DFT results

ZnP2 [#33] by HSE06 hybrid DFT -> volume per atom 19.9 Å³/atom; vs measured: ZnP2 (P43212): volume 19.82 Å³/atom (diffraction)
BaLaTe2 [R-3m] by HSE06 hybrid DFT -> lowest q = 0 optical phonon frequency ν_opt (minus sign if imaginary) 83.06 cm⁻¹